First-principles data

r2SCAN+rVV10 run on C6H14Cl4N4 [Pnnm, No. 58] finished: root-mean-square displacement of C along one axis at 298 K = 0.127 Å, root-mean-square displacement of H along one axis at 298 K = 0.189 Å, root-mean-square displacement of N along one axis at 298 K = 0.133 Å, root-mean-square displacement of Cl along one axis at 298 K = 0.157 Å
r2SCAN + spin-orbit coupling run on BaSrAuP [F-43m, No. 216] (remark: The undoped crystal's own electrons and holes change the coefficient by 10 μV/K or more up to 10¹⁹ per cm³ at 900 K, and the second set's often at heavier doping and lower temperature too. Those values hang on the gap, and on giving electrons and holes the same relaxation time. r2SCAN usually makes a gap too narrow. HSE06 gives these bands a gap of 0.91 eV) finished: intrinsic carrier conc. (T = 600 K) = 4.6e+16 cm^-3, intrinsic carrier conc. (T = 900 K) = 1.3e+18 cm^-3
r2SCAN run on CaBi3Ru4O14 [C2, No. 5] finished: mean atoms-in-molecules (AIM) charge on Ca = 1.62 e, mean atoms-in-molecules (AIM) charge on Bi = 2.01 e, mean atoms-in-molecules (AIM) charge on Ru = 1.93 e, mean atoms-in-molecules (AIM) charge on O = -1.10 e
r2SCAN+U run on Ti2VO4 [Fdd2, No. 43] finished: mean atoms-in-molecules (AIM) charge on Ti = 2.00 e, mean atoms-in-molecules (AIM) charge on V = 1.52 e, mean atoms-in-molecules (AIM) charge on O = -1.38 e
r2SCAN run on yttrium tetraboride (YB4) [P4/mbm, No. 127] finished: interband part of Im ε(ω) at a photon energy of 3 eV = 7.9, interband part of Im ε(ω) at a photon energy of 5 eV = 8.8
PBEsol run on Pb3Hg2S3Te2 [I-4m2, No. 119], at the lattice parameters of Cd3Hg2S3Te2 (remark: doubtful: the gap is so narrow that the bands may be inverted) finished: harmonic average of the effective mass of holes over crystal directions = 0.933 m0
r2SCAN run on Y4MnOSe6 [P63mc, No. 186], neutral Mn vacancy (V_Mn), under manganese-rich conditions finished: E_f = 2.3 eV
PBEsol run on PdAuCuSn2 [P3m1, No. 156], (11-20)-oriented surface, film 4.4 angstroms in thickness finished: E_surf = 0.8 J/m^2
r2SCAN shifted to the HSE06 gap run on Cs2Mo7O22 [C2/c, No. 15] finished: optical absorption edge at 1 μm⁻¹ (direct transitions only) = 4.40 eV, theoretical absorption onset relative to the band gap = 0.24 eV, optical absorption edge at 10 μm⁻¹ (direct transitions only) = 4.84 eV, direct-transition absorption coefficient α(589 nm) = 0.00 per μm, maximum theoretical PV efficiency for a 0.5-micrometer-thick absorber (direct absorption only) = 0.0 %
r2SCAN run on CaAgScSe3 [P21/m, No. 11] finished: energy offset between the first and second valence bands = 0.37 eV
r2SCAN run on LaPdAs2 [Cmcm] finished: resistivity–mean free path product along the worst axis = 51.0 ×10⁻¹⁶ Ω m²
r2SCAN+U shifted to the HSE06 gap run on Fr2TiF5 [Pmmm, No. 47] finished: refractive index extrapolated to infinite wavelength = 1.50, high-frequency relative permittivity = 2.26, index of refraction n for 589 nm light = 1.51, optical anisotropy Δn in the long-wavelength limit = 0.012, birefringence at a wavelength of 589 nm = 0.013, V_d = 70
HSE06 run on HgSbO3 [C2/m, No. 12] finished: formation energy from the elements = -1.1 eV atom⁻¹
r2SCAN run on ScCo4Ru [F-43m, No. 216] finished: plasma frequency ω_p = 3.50 eV, rms band velocity at the Fermi level = 3.31 ×10⁵ m/s, resistivity–mean free path product (ρλ) = 14.9 ×10⁻¹⁶ Ω m², spin polarization of the current = 36 %
r2SCAN+rVV10 run on ordered GeTe0.8Se0.2 [C2/m, No. 12] finished: elastic stiffness C11 = 102 GPa, elastic stiffness C12 = 44.1 GPa, elastic stiffness C13 = 24.2 GPa, elastic stiffness C22 = 118 GPa, elastic stiffness C23 = 9.8 GPa, elastic stiffness C33 = 137 GPa
vdW-DF-cx+U run on TbRu2B2 [I4/mmm, No. 139] finished: magnetic moment per atom = 1.2 μ_B/atom
HSE06 run on Cs4TlSbCl12 [I41/amd, No. 141] finished: theoretical band gap = 1.9 eV
r2SCAN+rVV10 run on melt-quenched amorphous Ga-doped Ta2O5 (6 cation % Ga) (remark: a learned potential made the glass) finished: mean Born charge of Ga = 3.30 e, mean Born charge of O = -2.43 e, mean Born charge of Ta = 6.11 e
r2SCAN run on ordered BeSn0.5Ge0.5As2 [I-4, No. 82], at 600 kelvin finished: cutoff frequency for 50% of the phonon heat transport in 100 nm grains = 71 cm-1, cutoff frequency for 90% of the phonon heat transport in 100 nm grains = 158 cm-1
HSE06 run on CdZn2BiSb [P3m1, No. 156], 3/3 SL (remark: doubtful: it includes the strain energy of another functional's geometry) finished: formation energy from the elements = 0.0 eV atom⁻¹
PBEsol run on RbFeS2 [Immm, No. 71], Mg replacing Fe (Mg_Fe), substituted fraction x = 1/8 finished: energy of substitution = 0.1 eV
HSE06 run on Sr3PbBa2B2N6 [I4mm, No. 107] finished: theoretical band gap = 1.5 eV
r2SCAN run on Pt2Cr3O7 [P3, No. 143] finished: magnetic moment per atom = 0.1 μ_B/atom
r2SCAN run on LaScNi2 [R-3m, No. 166] finished: formation energy from the elements = -0.3 eV atom⁻¹
r2SCAN+rVV10 run on CrVS4 [P-6m2] finished: nearest-neighbour bond length d(Cr–S) = 2.32 Å, nearest-neighbour bond length d(V–S) = 2.35 Å
r2SCAN run on ordered Cr2Ga0.5Al0.5 [P4/mmm, No. 123] finished: Cr 3d partial density of states at the Fermi level per eV per Cr atom = 0.23, Ga 4s partial density of states at the Fermi level per eV per Ga atom = 0.006, Ga 4p partial density of states at the Fermi level per eV per Ga atom = 0.024, Al 3p partial density of states at the Fermi level per eV per Al atom = 0.019
HSE06 run on Sr3Mn2O5 [Immm, No. 71] finished: theoretical band gap = 0.0 eV
r2SCAN+U+rVV10 run on V3SI7 [Cm, No. 8] finished: magnetization = 0.20 T
r2SCAN run on Ti6MoZn5 [Cmmm, No. 65] finished: elastic stiffness C11 = 241 GPa, elastic stiffness C12 = 40.8 GPa, elastic stiffness C13 = 115 GPa, elastic stiffness C22 = 241 GPa, elastic stiffness C23 = 113 GPa, elastic stiffness C33 = 168 GPa
GFN1-xTB (tight binding) run on silicon carbide (SiC) [Cmmm, No. 65], under 9 GPa pressure (remark: without LO-TO splitting) finished: highest optical phonon frequency at Γ = 1341 cm-1 [observed: SiC (3-layer polytype, F-43m) at ambient pressure: highest zone-centre phonon = 795 cm⁻¹ (Raman)]
MS-PBEl run on PtNi2In [I-4m2, No. 119] finished: formation energy from the elements = -0.2 eV atom⁻¹
r2SCAN run on NiRuZnGe [Pmmm, No. 47] finished: colour parameter L* = 78, CIELAB a* = 0.00, CIE 1976 b* coordinate = 5, metric chroma C*_ab = 5